Calculated properties

- La3Pd2Sb4 (space group C2/m): r2SCAN+rVV10 energy above hull 99 meV/atom, cohesive energy 4.75 eV/atom, states at Fermi level 0.33 per eV per atom, unenhanced Sommerfeld coefficient 6.93 mJ/(mol K²), density 7.70 g/cm³, formation energy with spin-orbit coupling -1.110 eV/atom
- CaRh2GaSi (space group P4/nmm): r²SCAN energy above hull 0.0 meV/atom, cohesive energy 5.03 eV/atom, states at Fermi level 0.34 per eV per atom, unenhanced Sommerfeld coefficient 3.95 mJ/(mol K²), density 6.67 g/cm³
- CrP2O8 (space group C2/c): r²SCAN vibrational entropy (50 K) 9 J/(mol K), vibrational entropy (100 K) 34 J/(mol K), vibrational entropy (200 K) 99 J/(mol K), vibrational entropy (298 K) 158 J/(mol K), vibrational entropy (600 K) 302 J/(mol K), vibrational entropy (1000 K) 430 J/(mol K)
- Ba4Pt3 (space group I-43d): r²SCAN energy above hull 15 meV/atom, cohesive energy 4.40 eV/atom, states at Fermi level 0.49 per eV per atom, unenhanced Sommerfeld coefficient 8.19 mJ/(mol K²), density 8.34 g/cm³, formation energy with spin-orbit coupling -0.737 eV/atom
- CaFeIn5 (space group P4/mmm): r²SCAN cohesive energy 2.87 eV/atom, states at Fermi level 0.46 per eV per atom, unenhanced Sommerfeld coefficient 7.56 mJ/(mol K²), density 6.75 g/cm³
- CaRh2B2 (space group Fddd): r²SCAN energy above hull 0.0 meV/atom, cohesive energy 5.77 eV/atom, states at Fermi level 0.16 per eV per atom, unenhanced Sommerfeld coefficient 1.90 mJ/(mol K²), density 6.19 g/cm³
- Pd5Li2Sb (space group I4/mmm): PBEsol+DMFT electronic heat capacity coefficient γ 7.568 mJ/(mol K²)
- Ba5Mg4Ga4 (space group I4/m): r²SCAN energy above hull 46 meV/atom, cohesive energy 2.49 eV/atom, states at Fermi level 0.72 per eV per atom, unenhanced Sommerfeld coefficient 22.1 mJ/(mol K²), density 4.26 g/cm³
- Zr4NiIr (space group I422): r²SCAN energy above hull 18 meV/atom, cohesive energy 6.27 eV/atom, states at Fermi level 1.20 per eV per atom, unenhanced Sommerfeld coefficient 16.98 mJ/(mol K²), density 8.86 g/cm³, formation energy with spin-orbit coupling -0.518 eV/atom
- Hf2Cu2In (space group P4/mbm): r²SCAN energy above hull 12 meV/atom, cohesive energy 4.85 eV/atom, states at Fermi level 0.52 per eV per atom, unenhanced Sommerfeld coefficient 6.15 mJ/(mol K²), density 11.39 g/cm³, formation energy with spin-orbit coupling -0.273 eV/atom
- Ag2PdSn (space group P4/mmm): PET-OMAD-S (machine-learned potential) mean linear thermal expansion coefficient at 300 K 19.77 10⁻⁶/K, mean Grüneisen parameter at 300 K 2.868, heat capacity at constant pressure at 300 K 102.52 J/(mol K), entropy at 298.15 K 180.52 J/(mol K)
- SrAu4Bi (space group F-43m): r²SCAN energy above hull 28 meV/atom, cohesive energy 3.40 eV/atom, states at Fermi level 0.35 per eV per atom, unenhanced Sommerfeld coefficient 4.86 mJ/(mol K²), density 13.61 g/cm³, formation energy with spin-orbit coupling -0.438 eV/atom
- delafossite PdCoO2 (space group R-3m), +2.4% shear strain between [1-100] and [0001]: PBEsol+DMFT electronic heat capacity coefficient γ 1.436 mJ/(mol K²) [measured: unstrained PdCoO2 (R-3m): Sommerfeld coefficient = 1.28 mJ/(mol K²)]
- Y3Ni2Al9 (space group Immm): r²SCAN energy above hull 53 meV/atom, cohesive energy 4.41 eV/atom, states at Fermi level 0.37 per eV per atom, unenhanced Sommerfeld coefficient 12.2 mJ/(mol K²), density 4.14 g/cm³
- La2NiRh3Ge4 (space group P-4m2): r²SCAN energy above hull 71 meV/atom, cohesive energy 5.28 eV/atom, states at Fermi level 0.60 per eV per atom, unenhanced Sommerfeld coefficient 14.2 mJ/(mol K²), density 8.45 g/cm³
- Nb11Co4Ir9 (space group Cmmm): r²SCAN energy above hull 25 meV/atom, cohesive energy 6.86 eV/atom, states at Fermi level 0.47 per eV per atom, unenhanced Sommerfeld coefficient 26.4 mJ/(mol K²), density 13.65 g/cm³, formation energy with spin-orbit coupling -0.449 eV/atom